r2SCAN+rVV10 predicts that As₂₆Se₄₆Te₂₈ glass (remark: a learned potential made the glass; its conductivities tend to be high) has a Cahill-Pohl lower limit to the thermal conductivity at room temperature of 0.24 W/(m·K), a Cahill-Pohl minimum thermal conductivity at high temperature of 0.25 W/(m·K), a longitudinal sound speed cL of 2.14 km s⁻¹ and a transverse elastic wave velocity of 1.13 km s⁻¹.

HSE06 + SOC predicts that holes in BaGe₇P₁₂ in R3̄ has a Seebeck coefficient at 600 K and a carrier concentration of 1e+18 cm⁻³ of 633 uV/K, a Seebeck coefficient at 600 K and a carrier concentration of 1e+19 cm⁻³ of 436 uV/K, a Seebeck coefficient at 600 K and a carrier concentration of 1e+20 cm⁻³ of 249 uV/K and a Seebeck coefficient at 600 K and a carrier concentration of 1e+21 cm⁻³ of 102 uV/K.

r2SCAN+rVV10 with HSE06 band edges predicts that R-3m RbNdS2(0001) on F-43m GaAs(111)B (remark: 4f levels left out) has a valence band step from the substrate to the film of -0.188 eV and a conduction band step from the substrate to the film of 1.58 eV.

r2SCAN+U predicts that NaBaUO₄ in I4mm has a Vzz at the Na nucleus of -1.08 ×10²¹ V/m², a Na quadrupolar asymmetry parameter ηQ of 0.00, a magnitude of the Na quadrupole coupling constant of 2.73 MHz, a highest Na NQR frequency of 1.36 MHz, a Vzz at the Ba nucleus of -13.2 ×10²¹ V/m² and a Ba quadrupolar asymmetry parameter ηQ of 0.00.

r2SCAN gives NiPd₄Al₅ in P4/mmm an absorption cross section per unit volume of a small sphere in water from 400 to 700 nm of 31 μm²/μm³ and an absorption cross section per unit volume of a small sphere in water from 700 to 1350 nm of 2.4 μm²/μm³.

r2SCAN predicts that β-lithium orthotantalate has an effective mass of electrons of 2.40 m_0.

LDA gives CuGa3P2Se2 in P-4m2 a hole effective mass (harmonic mean over directions) of 0.178 m_0, a G_VRH of 40.85 GPa, a Young's modulus (Voigt–Reuss–Hill average) of 105.7 GPa, an elastic constant C11 of 149.3 GPa and an elastic constant C12 of 39.95 GPa.

r2SCAN gives Pt6AlSn in P4/mmm a cell volume per atom of 15.5 Å³ per atom.

HSE06 gives a (101̄0) surface slab of GdPdAl (about 12 Å thick) a DOS near EF (about ±0.2 eV) of 0.563 states/eV per atom, a spin polarization near EF of 13.51 % and a largest single-site spin moment (m_max) of 7.180 Bohr magnetons.

PBEsol predicts that UGeTe in I4/mmm has a cell volume per atom of 23.2 Å³ per atom. In experiments on UGeTe (I4/mmm), the volume is 24.73 Å³/atom (diffraction).

HSE06 gives NaAg₂Fe₅S₉ in P2₁ a calculated band gap of 1.41 eV.

r2SCAN+U shifted to the HSE06 gap gives BiMn₂SnO₆ in P1 a calculated offset of the absorption onset above the band gap of 0.04 eV, a direct absorption onset at α = 10 μm⁻¹ of 2.92 eV, an absorption coefficient at 589 nm from direct transitions of 0.00 per μm and an ideal solar conversion efficiency of a 0.5 micron thick PV cell without phonon-assisted absorption of 8.9 %.

r2SCAN+rVV10 predicts that Ba(NH3)2(BH4)2 in Pnc2 (remark: has imaginary modes) has a frequency of the highest phonon mode of 3545 cm^-1 and a highest zone-center longitudinal optical phonon frequency of 3545 cm^-1.

r2SCAN+rVV10 predicts that a palladium(100)/LaPd₃(100) stack has a W_sep of 3.41 J m⁻², a minimum atom–atom distance between film and substrate of 2.58 Å and a contact potential across the interface of 2.10 eV.

r2SCAN with HSE06 band edges gives an yttrium vacancy in CaY₂O₄ in Cmcm (remark: further charges may be stable) a ZPL position for electron capture by a center of charge -2 of 2.84 eV, a Franck–Condon shift for electron capture at charge -2 of 1.07 eV, a mean energy of the phonons coupled to electron capture by a center of charge -2 of 48 meV, a lower bound on the Huang–Rhys factor S for electron capture in charge state -2 of 22.2, a classical barrier for nonradiative electron capture in the -2 charge state of 0.73 eV and a vertical emission energy for radiative electron capture by the -2 state of 1.77 eV.

Meep, on PBEsol gives A15 Mo₃Ge in Pm3̄n (gap: HSE06) a mask ΔBF between two pitches of 7.7 nm and an image contrast of the mask's dense lines of 92.2 %.